First-principles data

Ge2Si2O7 [No. 15]
functional: DFT (r2SCAN)
computed bandgap energy: 4.31 eV

Cu3Ti2Ca [No. 123]
functional: hybrid DFT (HSE06)
remark: doubtful
E_f: 0.01 eV per atom

Ca2SrSbN [No. 123], p-type transport
functional: r2SCAN + spin-orbit coupling
remark: The undoped crystal's own electrons and holes change the coefficient by 10 μV/K or more up to 10¹⁸ per cm³ at 600 K and up to 10¹⁹ at 900 K, and the second set's often at heavier doping and lower temperature too. Those values hang on the gap, and on giving electrons and holes the same relaxation time. r2SCAN usually makes a gap too narrow. HSE06 gives these bands a gap of 0.87 eV
peak relaxation-time-normalized power factor at 300 K with S at least 100 μV K⁻¹ in absolute value: 3.0 ×10¹⁰ W/(m K² s)
peak relaxation-time-normalized power factor at 600 K with S at least 100 μV K⁻¹ in absolute value: 10 ×10¹⁰ W/(m K² s)
peak relaxation-time-normalized power factor at 900 K with S at least 100 μV K⁻¹ in absolute value: 26 ×10¹⁰ W/(m K² s)

Ti3Ta6MoW2 [Immm]
functional: SOGGA
average DOS within approximately ±0.4 eV of the Fermi level: 1.170 states/eV per atom

Al3Ho [No. 221]
functional: DFT (r2SCAN)
shear elastic modulus: 72.6 GPa
E-modulus: 170 GPa
Poisson ratio: 0.17
volumetric mass density: 5.44 g/cm^3
hydrostatic bulk modulus: 85.4 GPa
universal anisotropy index (5G_V/GR + KV/KR − 6): 0.00
experiment: density = 5.324 g/cm³ (cubic, X-ray density)

YAB (YAl3B4O12), Al antisite on the Y site
functional: r2SCAN with HSE06 band edges
acceptor ionization energy (-/0): 6.12 eV
Ec − ε(-/0): 1.24 eV
ε(2-/-) − Ev: 6.75 eV
Ec − ε(2-/-): 0.62 eV

SnCdCuAgSeS3 [No. 1], biaxially strained by -3% in the (010) plane
functional: r2SCAN+D3(BJ)-ATM
V/N: 22.7 A^3/atom

C6H10CdCl4N2 [P21/c], holes
functional: HSE06 + spin-orbit coupling
peak relaxation-time-normalized power factor at 300 K with S at least 100 μV K⁻¹ in absolute value: 6.2 ×10¹⁰ W/(m K² s)

GaAsO4 [I41md]
functional: DFT (r2SCAN)
V/N: 9.5 A^3/atom
experiment: GaAsO4 (P3121): volume = 13.63 Å³/atom (293 K, diffraction)

Hg2NiF6 [P-3]
functional: r2SCAN+U+rVV10
largest local moment: 1.75 Bohr magnetons
magnetisation μ0M: 0.00 T
magnetic energy difference ΔE = E_other − EFM (lowest-energy other order): -1 meV per magnetic atom

CdHgTe2 [No. 156], Te-site vacancy, 1b site (1/3, 2/3, 0.87), under the growth conditions most favorable for the defect
functional: r2SCAN+rVV10 with HSE06 band edges
remark: further charges may be stable
ΔHf (EF = E_VBM + Eg/2): 1.27 eV

Sn3Ni12Sc [No. 123]
functional: DFT (r2SCAN)
remark: the magnetic order is undecided
magnetization M: 0.06 μ_B/atom

Al5PtSc6 [No. 65]
functional: DFT (r2SCAN)
N(EF): 0.54 per eV per atom

AgCu5P [P4/mmm], neutral Ag-on-Cu antisite (12-fold site), 28-atom cell, from the pure elements
functional: DFT (PBEsol)
defect formation energy: 0.12 eV

PtWS4 [No. 10]
functional: r2SCAN+rVV10
average DOS within approximately ±0.2 eV of the Fermi level: 0.436 states/eV per atom

LiCuBr2 [I-42d]
functional: DFT (r2SCAN)
me*: 0.34 m₀

NpTl2Rb3Se6 [No. 12]
functional: r2SCAN+rVV10
avg. Bader vol. (Rb): 28.5 Å^3
avg. Bader vol. (Tl): 24.1 Å^3
avg. Bader vol. (Np): 20.6 Å^3
avg. Bader vol. (Se): 36.3 Å^3

Y2AgIn [Fm-3m]
functional: DFT (r2SCAN)
energy below which phonons contribute half of the electrical resistivity at 77 K: 5.6 meV

Pd3Sr2O8 [No. 12]
functional: DFT (r2SCAN)
convex hull distance ΔE_hull: 0.0 meV atom⁻¹
atomisation energy per atom: 4.36 eV per atom
volumetric mass density: 5.76 g/cm^3

TiCl2 [No. 42], ultrathin sheet, 3 layers thick
functional: MACE-MPA-0+D3(BJ) (machine-learned potential)
cleavage energy Ecl: 0.42 J/m2

Y5O4(TeO3)2Cl3 [C2/m]
functional: DFT (r2SCAN)
avg. Bader vol. (Y): 12.8 Å^3
avg. Bader vol. (Te): 18.4 Å^3
avg. Bader vol. (Cl): 30.1 Å^3
avg. Bader vol. (O): 14.4 Å^3

Ru2TaSc(100) [No. 123], top layer a half-occupied layer of Ru, then ScTa
functional: DFT (r2SCAN)
displacement of surface ruthenium atoms away from the middle of the slab: -0.28 Å

PtCoBa2O6 [No. 164]
functional: hybrid DFT (HSE06)
max. abs. magnetic moment per Co atom (within atomic spheres): 1.04 Bohr magnetons

barium fluoride (110) (fluorite type)/titanium(0001) interface
functional: r2SCAN+rVV10
film–substrate separation: 2.25 Å

FeCs2BrF6 [No. 139]
functional: DFT (r2SCAN)
V/N: 19.9 A^3/atom

hollandite-type Ru4KO8
functional: DFT (r2SCAN)
L* (CIELAB colour): 55
CIELAB red-green coordinate a*: 11
colour coordinate b*: 8
chroma C*: 13

gallium arsenate (0001)/chromium(III) chloride (0001) stack
functional: r2SCAN+rVV10
separation work: 0.16 J/m2
minimum distance across the interface d_min: 2.74 Å

Ni2HfGa [Fm-3m], (100) surface, ending in HfGa over 2 Ni
functional: DFT (r2SCAN)
WF: 3.85 eV

V2MnS4 [No. 12]
functional: DFT (r2SCAN)
magnitude of e²qQ/h at the V site: 3.52 MHz
frequency of the uppermost V NQR line: 0.735 MHz

TlGaCl4 [Pnma]
functional: r2SCAN+rVV10
mean atoms-in-molecules (AIM) charge on Tl: 0.81 e
mean atoms-in-molecules (AIM) charge on Ga: 1.66 e
mean atoms-in-molecules (AIM) charge on Cl: -0.62 e

Ba2Rb2CsBr7 [No. 44]
functional: r2SCAN+rVV10 shifted to the HSE06 gap
long-wavelength limit of the optical refractive index n∞: 1.62
ε_inf: 2.64
optical constant n at 589 nm: 1.65
static electronic birefringence: 0.005
birefringence at a wavelength of 589 nm: 0.006
νd: 34

WBi6O12 [No. 148]
functional: r2SCAN+rVV10
thermal pressure slope ∂Pth/∂T along a at 300 K: 1.7 MPa/K
b-axis thermal pressure coefficient at 300 K: 1.7 MPa/K
temperature derivative of thermal pressure in the c direction at 300 K: 3.2 MPa/K